r²SCAN gives Ba2Pt7Ga12 [P-6] a DOS at the Fermi level (SOC included) of 0.31 per eV per atom.
HSE06 + spin-orbit coupling gives electrons in Sr2Al2SiO7 [P21] a peak thermoelectric power factor per relaxation time at 300 K of 2.7 ×10¹⁰ W/(m K² s), a peak thermoelectric power factor per relaxation time at 600 K of 7.7 ×10¹⁰ W/(m K² s) and a peak thermoelectric power factor per relaxation time at 900 K of 14 ×10¹⁰ W/(m K² s).
r²SCAN + spin-orbit coupling predicts that Ca2Mn2C2N [C2/m] has a MAE per unit volume of 0.95 MJ/m³ and a MAE of 0.27 meV per magnetic atom.
r²SCAN+rVV10 predicts that CuHTe [P-1] has a CIE 1976 lightness of 66, a redness (a*) of -3, a b* (CIELAB color) of 24 and a C* (CIELAB color) of 24.
Experiment gives BaMgBiF (P4/nmm) a band gap of 0.9 eV (LaOAgS-type (1111) tetragonal, powder, diffuse reflectance). PBE0 predicts that BaMgBiF [P4/nmm] has a calculated smallest direct gap of 2.235 eV.
r²SCAN predicts that RaWO4 [I41/a] has a number of 5d electrons per tungsten atom in filled states of 3.2, a centre of gravity of the occupied W 5d states with respect to the top of the valence band of -3.10 eV, a number of 2p electrons per oxygen atom in filled states of 4.9 and a centre of gravity of the occupied O 2p states with respect to the top of the valence band of -1.59 eV.
r²SCAN predicts that the (001) surface of BaSr2Ti2O7 [I4/mmm] has a specific surface energy of 0.7 J m⁻².
the study of doping limits (r²SCAN, against HSE06's band edges) gives Ag3PS4 [Pmn21] an n-type Fermi-level pinning position below the conduction band edge of 1.01 eV.
r²SCAN + spin-orbit coupling predicts that holes in Rb2KRhF6 [Fm-3m] (remark: The holes are so heavy that they may hop rather than move in bands, which the calculation assumes) has a Seebeck coefficient at 600 K and a carrier concentration of 1e+18 cm⁻³ of 834 μV K⁻¹, a Seebeck coefficient at 600 K and a carrier concentration of 1e+19 cm⁻³ of 636 μV K⁻¹, a Seebeck coefficient at 600 K and a carrier concentration of 1e+20 cm⁻³ of 437 μV K⁻¹ and a Seebeck coefficient at 600 K and a carrier concentration of 1e+21 cm⁻³ of 235 μV K⁻¹.
HSE gives a neutral Al monovacancy in HfTiInAl [P4mm] (32-atom supercell) an average DOS within approximately ±0.4 eV of the Fermi level of 0.596 states/eV per atom.
r²SCAN predicts that Co3Ga16 [Ccce] has an avg. Bader charge (Co) of -0.51 e and an avg. Bader charge (Ga) of 0.10 e.
r²SCAN gives the Mössbauer hyperfine parameters of 189Os in PbCuOsO5 [C2/c] an Os isomer shift relative to a ¹⁸⁹Ir source of -1.03 mm/s.
r²SCAN predicts that Pt2AgB [R-3m] has a number of 5d electrons per platinum atom in filled states of 8.9, a normalized first moment of the occupied Pt 5d projected density of states about EF of -3.62 eV, a number of 4d electrons per silver atom in filled states of 9.8, a normalized first moment of the occupied Ag 4d projected density of states about EF of -4.21 eV, a number of 2p electrons per boron atom in filled states of 2.5 and a normalized first moment of the occupied B 2p projected density of states about EF of -5.67 eV.
In experiments on PtTe2 (layered 1T, P-3m1), the band gap is 0.5 eV (monolayer, scanning tunneling spectroscopy). HSE gives 1T-PtTe2 a calculated bandgap of 0.0 eV.
r²SCAN predicts that Ru2Ge [Pnma] (remark: metallic, and in good metals electrons carry most of the heat) has a bulk-to-shear modulus ratio of 2.58, a longitudinal sound velocity of 5.91 km/s, a S-wave velocity VS of 2.99 km/s, a mean sound velocity vm of 3.35 km/s, a characteristic Debye temperature Θ of 417 K and an amorphous limit of the lattice thermal conductivity of 1.2 W/m·K.
r²SCAN shifted to the HSE06 gap predicts that ferroelectric KH2PO4 has an optical absorption edge at 1 μm⁻¹ (direct transitions only) of 7.94 eV, a calculated blueshift of the absorption onset from the bandgap of 0.53 eV, an optical absorption edge at 10 μm⁻¹ (direct transitions only) of 9.11 eV, an optical absorption coefficient for vertical transitions at a wavelength of 589 nm of 0.00 per μm and an ideal solar cell efficiency for a 0.5 μm thick absorber with direct absorption only of 0.0 %.
r²SCAN+D4 gives MgCd3S4 [P-43m] a mean electronic dielectric constant ε∞ of 4.947, a long-wavelength refractive index n∞ averaged over polarisation directions of 2.224 and a birefringence (ne − no) of 0.000.
r²SCAN gives HgZnO2 [I-42d] (remark: has imaginary modes; without LO-TO splitting) a highest Γ-point phonon frequency of 531 cm⁻¹.
r²SCAN + spin-orbit coupling predicts that holes in DyBi2O4I [P4/mmm] has a Seebeck coefficient at 300 K and a carrier concentration of 1e+18 cm⁻³ of 614 μV K⁻¹, a Seebeck coefficient at 300 K and a carrier concentration of 1e+19 cm⁻³ of 416 μV K⁻¹, a Seebeck coefficient at 300 K and a carrier concentration of 1e+20 cm⁻³ of 218 μV K⁻¹ and a Seebeck coefficient at 300 K and a carrier concentration of 1e+21 cm⁻³ of 54 μV K⁻¹.
r²SCAN gives CuPN2 [I-42d] (-1.6% (110) biaxial strain) (remark: without LO-TO splitting) a highest Γ-point phonon frequency of 1039 cm⁻¹.
GGA-PBEsol predicts that the (110) surface of AgIn4 [I4/mmm] (7.0 Å film) (remark: doubtful) has an average DOS within approximately ±0.2 eV of the Fermi level of 0.470 states/eV per atom.
r²SCAN gives NaCu2O2 [Pnma] (at 300 K) a lattice thermal conductivity along the a axis of 7.1 W/m·K, a lattice contribution to the b-axis thermal conductivity of 16 W/m·K and a lattice thermal conductivity κl in the c direction of 2.9 W/m·K.
r²SCAN+U shifted to the HSE06 gap predicts that WP2O7 [Pa-3] has a RI (long-wavelength limit) of 1.74, an ion-clamped dielectric constant of 3.03, a real refractive index (589 nm) of 1.72, an optical absorption edge at 1 μm⁻¹ (direct transitions only) of 1.81 eV, a calculated blueshift of the absorption onset from the bandgap of 0.24 eV and an optical absorption edge at 10 μm⁻¹ (direct transitions only) of 4.13 eV.
HSE predicts that CsSmSe4 [P4/nbm] (remark: 4f levels left out) has a calculated minimum direct energy gap of 1.99 eV.